Computed values

α-BiB3O6 in C2, No. 5, r2SCAN-optimized structure | HSE06, changed by as much as spin-orbit coupling changes the semilocal one | calculated band gap Eg: 4.86 eV [experiment: band gap 4.55 eV (single crystal)]
AuPt2Y2 in Immm, No. 71 | HSE06 | calculated band gap Eg: 0.00 eV
hexagonal-diamond Ge, uniaxial strain ∥ [1-100]: -3% | GFN1-xTB (tight binding) | calculated band gap Eg: 0.00 eV
MnCuZn6 in P4/mmm, +3% biaxial strain in the (001) plane, other dimensions held | PBEsol | calculated band gap Eg: 0.00 eV
SnSi5 in Cmc21 | HSEsol | calculated band gap Eg: 0.75 eV
LiAgGa2Te4 in I-4 | HSE06 | calculated band gap Eg: 1.91 eV
UYbTe4 in Imm2, No. 44 | HSE06 | calculated band gap Eg: 0.00 eV
Ag4P3Se4 in P-1, No. 2 | HSE06 | calculated band gap Eg: 1.90 eV
V2HfSiC4 in P3m1, No. 156, at the lattice parameters of HfCr2SiC4 | HSE06 | calculated band gap Eg: 0.00 eV
Pb2HgMgP4 in I-4, No. 82, at the lattice parameters of MgHgSn2P4 | HSE06 | calculated band gap Eg: 0.58 eV
Sc3MnSe6 in R3, No. 146 | HSE06 | calculated band gap Eg: 0.00 eV
SbAsTe3 in R3m | HSE06+D3 (remark: without spin-orbit coupling) | calculated band gap Eg: 0.25 eV
Ni5PtCoPd3 in Pm, No. 6 | r2SCAN | calculated band gap Eg: 0.00 eV
Cu4ScIn in F-43m, No. 216 | HISS | calculated band gap Eg: 0.00 eV
InTlICl in R3m, No. 160 | HSE06 | calculated band gap Eg: 2.03 eV
Nb3W2Mo in P2/m, +2.25% uniaxial strain along [001] | HSE06 | calculated band gap Eg: 0.00 eV
C8H20Ga2O2 in P-1, No. 2 | HSE06 | calculated band gap Eg: 5.89 eV
CdBeTe2 in Pmn21 | HSE06 | calculated band gap Eg: 2.30 eV
C10H10O4 in P-1, No. 2 | HSE06 | calculated band gap Eg: 2.45 eV
TeSe3O8 in Pm, No. 6 | SCAN+rVV10 | calculated band gap Eg: 3.74 eV
Hf3Te2Se in R32, No. 155 | mBEEF | calculated band gap Eg: 0.00 eV
GaLiO2 in I41/amd, No. 141 | mBJ | calculated band gap Eg: 5.43 eV [experiment: GaLiO2 (Pna21): band gap 5.2 eV]
ZnCuZr2 in P4/mmm, No. 123, at the lattice parameters of Zr2AuZn | mBEEF | calculated band gap Eg: 0.00 eV
ZnEr2BaO5 in Pnma, No. 62 | RPBE (remark: 4f levels left out) | calculated band gap Eg: 3.08 eV
PuZnKCl6 in P-31c, No. 163 | HSE06 | calculated band gap Eg: 3.60 eV
AlIn4PAs4 in Imm2, No. 44 | HSE06 | calculated band gap Eg: 0.87 eV
BI3 in P63/m, No. 176 | HSE06 | calculated band gap Eg: 3.55 eV
Mg2C3 in C2/m, No. 12 | PBEsol | calculated band gap Eg: 1.67 eV
Al2Ca4Si2O11 in C2, No. 5 | PBE0 | calculated band gap Eg: 7.35 eV
Pt5Mo in P-62m, No. 189, (10-10)-oriented surface, 16.6 Å thick layer | HSE06 | calculated band gap Eg: 0.00 eV
RbCO2N4 in C2/c, No. 15 | HSE06 | calculated band gap Eg: 2.38 eV
Zr2MnIn in P4/mmm, at 7.5 GPa | HSE06 | calculated band gap Eg: 0.00 eV